First-principles data

| Formula | Space group | System | Theory | Remark | Result | observed |
|---|---|---|---|---|---|---|
| Na2HfWO6 | R-3 | - | AM05 | - | calculated minimum direct energy gap 2.390 eV | - |
| YHfNO2 | I212121 | - | r2SCAN | - | calculated minimum direct energy gap 3.451 eV | - |
| C10H4F3NO2S | P21/c | at 6 GPa | DD-r²SCANH | - | calculated minimum direct energy gap 4.779 eV | - |
| Pb2AlTaO6 | P4/mmm | on the lattice of Pb2FeTaO6 | GW (G0W0 from HSE06) | - | calculated minimum direct energy gap 3.408 eV; median optical excitation energy 7.811 eV | - |
| calcium indium sulfide (Ca2In2S5) | - | 2D slab, two layers, turned 180°, S over S | evGW0@PBEsol | - | calculated minimum direct energy gap 2.391 eV | - |
| MgO2 | Pa-3 | - | LDA | - | calculated minimum direct energy gap 4.175 eV | MgO2 (Pa-3): optical gap = 4.41 eV (nanostructure, UV-Vis absorption) |
| SrLa2Se2F4 | I4/mmm | on the lattice of SrLa2S2F4 | r2SCAN | - | calculated minimum direct energy gap 1.769 eV | - |
| K2TeCl4 | I4/mmm | - | WC | - | calculated minimum direct energy gap 2.037 eV | - |
| Ag2VPO6 | C2/m | - | HSE06 | - | calculated minimum direct energy gap 3.452 eV | - |
| magnesium zinc selenide (MgZnSe2) | Pmc21 | - | HSE06 | - | calculated minimum direct energy gap 2.942 eV; harmonic mean of the directional hole effective masses 0.440 m_0 | - |
| ZnTaVO6 | P1 | +3% biaxial strain in the (001) plane | HSE06 | - | calculated minimum direct energy gap 4.078 eV | - |
| GePb2Si2C4Sn | P1 | +1% uniaxial strain along [001] | DD-PBE0 | - | calculated minimum direct energy gap 0.899 eV | - |
| tin selenide (SnSe2) | R-3m | at 1.5 GPa | TPSS | doubtful: the gap is so narrow that the bands may be crossed or inverted | calculated minimum direct energy gap 0.425 eV | SnSe2 (CdI2 type, P-3m1) at ambient pressure: smallest direct gap = 1.62 eV (single crystal, 300 K, forbidden direct transitions, optical absorption edge) |
| BiCuSeO | P4/nmm | +1.5% biaxial strain in the (001) plane | r²SCAN0 | doubtful | calculated minimum direct energy gap 2.083 eV | - |
| BaPbHgO2Cl2 | Cm | - | PBEsol | - | calculated minimum direct energy gap 2.937 eV | - |
| cadmium hafnium nitride (CdHfN2) | I41/amd | - | WC | - | calculated minimum direct energy gap 1.695 eV | - |